r²SCAN+U+rVV10 predicts that Mn2SiO3(OH)2·H2O [Pca21] has a volume per atom of 9 A^3/atom. In the lab, Mn2SiO3(OH)2·H2O (Pca21) shows a volume of 9.39 Å³/atom (diffraction).

r2SCAN gives Sr2Pd2In [Immm, orthorhombic] a number of 4d electrons per palladium atom in filled states of 9.5, an occupied Pd 4d band center relative to the Fermi level of -2.83 eV, a number of 5s electrons per indium atom in filled states of 1.5, an occupied In 5s band center relative to the Fermi level of -5.54 eV, a number of 5p electrons per indium atom in filled states of 2.6 and an occupied In 5p band center relative to the Fermi level of -2.02 eV.

r²SCAN+rVV10 predicts that GaP (110) with a LaScO3 (100) overlayer has a work of separation of 1.30 J/m², a closest atomic contact across the interface of 1.95 Å and an interface dipole Δ of -1.43 eV.

r²SCAN+SOC gives holes in KLiYF5 [P21/c] (remark: The holes are so heavy that they may hop rather than move in bands, which the calculation assumes) a (S²σ/τ)_max at T = 300 K of 13 ×10¹⁰ W/(m K² s), a (S²σ/τ)_max at T = 600 K of 11 ×10¹⁰ W/(m K² s) and a (S²σ/τ)_max at T = 900 K of 9.2 ×10¹⁰ W/(m K² s).

r2SCAN predicts that Ac2PuN4 [I4/mmm] has an Im ε_inter at ħω = 0.5 eV of 6.8, an Im ε_inter at ħω = 0.75 eV of 3.1, an Im ε_inter at ħω = 1 eV of 4.1, an Im ε_inter at ħω = 1.25 eV of 2.5, an Im ε_inter at ħω = 1.5 eV of 2.3 and an Im ε_inter at ħω = 2 eV of 2.6.

r2SCAN predicts that TiAg3Au6 [P21/m, monoclinic] has a calculated energy band gap of 0.0 eV.

r²SCAN+rVV10 gives P42/mnm MoO2(101) on R-3m Ba3P2O8(0001) a closest atomic contact across the interface of 2.11 Å and an interface dipole Δ of 3.41 eV.

HSE06+SOC gives electrons in AuI [P42/ncm] a thermoelectric power (TEP) at 600 K with doping of 1e+18 per cubic centimetre of -670 μV/K, a thermoelectric power (TEP) at 600 K with doping of 1e+19 per cubic centimetre of -472 μV/K, a thermoelectric power (TEP) at 600 K with doping of 1e+20 per cubic centimetre of -278 μV/K and a thermoelectric power (TEP) at 600 K with doping of 1e+21 per cubic centimetre of -112 μV/K.